First-principles data

When La4CSe2S (P2/m) is calculated with r2SCAN+rVV10, the V/N is 25.7 A^3/atom. When NaSnICl2 (P21/m) is calculated with r2SCAN+rVV10, the ΔE_hull is 45 meV atom⁻¹, the cohesive energy Ec is 3.08 eV per atom, the density is 3.62 g/cm³ and the formation energy with SOC is -1.339 eV per atom. We ran r2SCAN+rVV10 with HSE06 band edges on a CuInS2 (110)/BeTe (110) junction and found that its VBO (film − the substrate) is -0.42 eV. We ran WC on γ-ZrH (P42/mmc) (remark: doubtful: it includes the strain energy of another functional's geometry) and found that its formation energy is -0.49 eV per atom. When barium rhodium tin germanide (BaRhSnGe) (P4/nmm) is calculated with DFT-r2SCAN, the principal component of the electric field gradient at the tin site is -11.7 ×10²¹ V/m², the quadrupole asymmetry parameter for tin is 0.00, the principal component of the electric field gradient at the germanium site is -2.35 ×10²¹ V/m², the quadrupole asymmetry parameter for germanium is 0.00, the Ge NQCC (absolute value) is 11.2 MHz and the highest NQR transition frequency for Ge is 1.86 MHz. When lanthanum manganese indium selenide (LaMnInSe3) (Cmcm) is calculated with r2SCAN + spin-orbit coupling, the magneto-crystalline anisotropy energy density K_MCA is 0.093 MJ/m³ and the magnetic anisotropy energy (MAE) is 0.10 meV per magnetic atom. When LaCaAuAg intermetallic (F-43m) is calculated with DFT-HSE06, the lowest zone-center optical phonon frequency (negative if imaginary) is 46.82 1/cm. When Sn2Bi2Te5 (P-3m1) is calculated with DFT (LDA), the lowest zone-center optical phonon frequency (negative if imaginary) is 27.93 1/cm. We ran r2SCAN with HSE06 band edges on Hf5Si3 on Ge (111) and found that its n-type SBH is 0.45 eV and its p-type SBH is 0.21 eV. When K vacancy in KLaS2 (R-3m) is calculated with DFT-HSE06, the (+/−) charge transition level above the VBM is 0.70 eV and the (+/−) charge transition level below the CBM is 2.78 eV. When In3Ga4Sn intermetallic (Pmmn) is calculated with DFT-r2SCAN, the shortest Ga–Ga bond length is 2.57 Å, the minimum indium–gallium bond distance d_min is 2.90 Å and the minimum gallium–tin bond distance d_min is 2.96 Å. When S migration by the interstitial mechanism in Al2O3 (corundum, charge +2) is calculated with DFT-r2SCAN (remark: this method missed its lab check), the barrier to long-range migration in 3D is 2.35 eV. We ran DFT-r2SCAN on Zr2CN (P4/mmm) and found that its superconducting transition temperature for μ* = 0.10 is 4.2 K and its superconducting transition temperature for μ* = 0.16 is 1.1 K. When calcium aluminum niobium oxide (Ca2AlNbO6) (Fm-3m) is calculated with DFT-PBEsol, the lowest zone-center optical phonon frequency (negative if imaginary) is -194.1 1/cm, the average high-frequency dielectric constant is 4.674, the directionally averaged long-wavelength refractive index is 2.162 and the birefringence (ne − no) is 0.000. When Ti(SO3)2 (P21/c) is calculated with r2SCAN+U, the Pugh's ductility index (B/G) is 1.58, the P-wave velocity VP is 5.37 km/s, the transverse sound velocity is 3.15 km/s, the Debye velocity is 3.49 km/s, the ΘD is 439 K and the minimum lattice thermal conductivity κ_min is 1.2 W/m·K. Experimentally, HgSe (F-43m) has a volume of 27.98 Å³/atom (diffraction). When tiemannite (HgSe) is calculated with MS-PBEl, the V/N is 29.9 A^3/atom. We ran r2SCAN+U on MgFeP4O12 (C2/c) (temperature: 600 K) and found that its κL at 100 nm grain size is 1.4 W/m·K and its isochoric heat capacity Cv is 2.92 MJ/(m³ K). We ran DFT-r2SCAN on HoMg2 intermetallic (P63/mmc) and found that its interband ε2 at 0.5 eV is 115, its interband ε2 at 0.75 eV is 59, its interband ε2 at 1 eV is 34, its interband ε2 at 1.25 eV is 18, its interband ε2 at 1.5 eV is 10 and its interband ε2 at 2 eV is 9.4. When SrBiO2Br (Cmcm) is calculated with DFT-r2SCAN, the principal component of the electric field gradient at the bromine site is -1.00 ×10²¹ V/m², the quadrupole asymmetry parameter for bromine is 0.00, the Br NQCC (absolute value) is 7.48 MHz and the highest NQR transition frequency for Br is 3.74 MHz. When LiAlTe2O8 (C2/m) (on the lattice of LiAlSe2O8) is calculated with DFT-r2SCAN, the calculated minimum direct energy gap is 1.950 eV. When electron carriers in Ca3Si2P4 (P21/c) is calculated with r2SCAN + spin-orbit coupling (remark: The undoped crystal's own electrons and holes change the coefficient by 10 μV/K or more up to 10¹⁸ per cm³ at 900 K, and the second set's often at heavier doping and lower temperature too. Those values hang on the gap, and on giving electrons and holes the same relaxation time. r2SCAN usually makes a gap too narrow. HSE06 gives these bands a gap of 1.52 eV), the Seebeck coefficient S at room temperature and doping concentration 1e+18 cm⁻³ is -538 μV/K, the Seebeck coefficient S at room temperature and doping concentration 1e+19 cm⁻³ is -341 μV/K, the Seebeck coefficient S at room temperature and doping concentration 1e+20 cm⁻³ is -154 μV/K and the Seebeck coefficient S at room temperature and doping concentration 1e+21 cm⁻³ is -39 μV/K. We ran DFT-r2SCAN on La2NiCu intermetallic (Amm2) and found that its Cu 3d orbital occupancy per atom is 9.6 and its Cu 3d-band center vs. EF (occupied states) is -3.36 eV. When HfSHCl (R3m) is calculated with mTASK, the average electron effective mass is 1.15 m0. When YbSb2S4 (Pnma) is calculated with DFT-r2SCAN, the modulus of the Yb atomic spin moment with SO coupling is 0.39 μ_B.